First-principles data

- Hf5RuRh4 (P4/mmm), (110) surface plane, film 7.0 angstroms in thickness: DFT (r2SCAN) calculated band gap 0.00 eV
- Ba2Pd4AgGa3 (P-4m2): DFT (r2SCAN) calculated band gap 0.00 eV
- Ag5SF4 (I4/m): vdW-DF-cx calculated band gap 0.00 eV
- TlHF2 (I4/mcm): hybrid DFT (HSE06) calculated band gap 4.61 eV
- Tl6WO12 (R-3): DD-RSH-CAM calculated band gap 1.75 eV
- Ga6Se5S (P3m1): DFT-LDA calculated band gap 0.77 eV
- TlSrVO4 (P2_12_12_1): hybrid DFT (HSE06) calculated band gap 4.30 eV
- CoNiAs (F-43m), (110) surface, 7.6 Å film: hybrid DFT (HSE06) calculated band gap 0.00 eV
- palladinite (PdO), uniaxial [001] strain of +3%: hybrid DFT (HSE06) calculated band gap 0.83 eV [lab value: unstrained PdO (P42/mmc): band gap 1.0 eV]
- Ta3Nb3Ru2 (I4mm): r2SCAN+SOC calculated band gap 0.00 eV
- Sr3GaP3 (Cmce): hybrid DFT (HSE06) calculated band gap 1.38 eV
- double perovskite Ba2YNbO6: hybrid DFT (HSE06) calculated band gap 4.50 eV [lab value: band gap 3.8 eV (powder, diffuse reflectance)]
- Mg3Pt12In (P4/mmm): DFT (r2SCAN) calculated band gap 0.00 eV
- LaZn3Sb3 (P63/mmc): hybrid DFT (HSE06) calculated band gap 0.25 eV
- HgTl2PbCl4 (C2/m): QSGW calculated band gap 3.63 eV
- triclinic NbS3: DD-r2SCANH with spin-orbit coupling calculated band gap 1.08 eV [lab value: band gap 1.0 eV (photoconduction edge)]
- AgPSe (Pnma): hybrid DFT (HSE06) calculated band gap 0.00 eV
- half-Heusler NbCoSb (F-43m): hybrid DFT (HSE06) calculated band gap 0.00 eV
- Sr2TaNO3 (Cmcm), -3.6% isotropic strain within the (010) plane: hybrid DFT (HSE06) calculated band gap 1.74 eV
- cubic perovskite BaNbO3 (Pm-3m), at 6 GPa: vdW-DF-cx calculated band gap 0.00 eV
- CaPd4AlSn2 (R-3m): DFT (r2SCAN) calculated band gap 0.00 eV
- SnCd3SSe3 (I4mm), same cell size and shape as SnGe3SSe3: hybrid DFT (HSE06) calculated band gap 0.00 eV
- Ruddlesden-Popper Sr2MnO4: hybrid DFT (HSE06) calculated band gap 2.36 eV
- In8SbAs7 (F-43m): hybrid DFT (HSE06) (remark: without spin-orbit coupling) calculated band gap 0.16 eV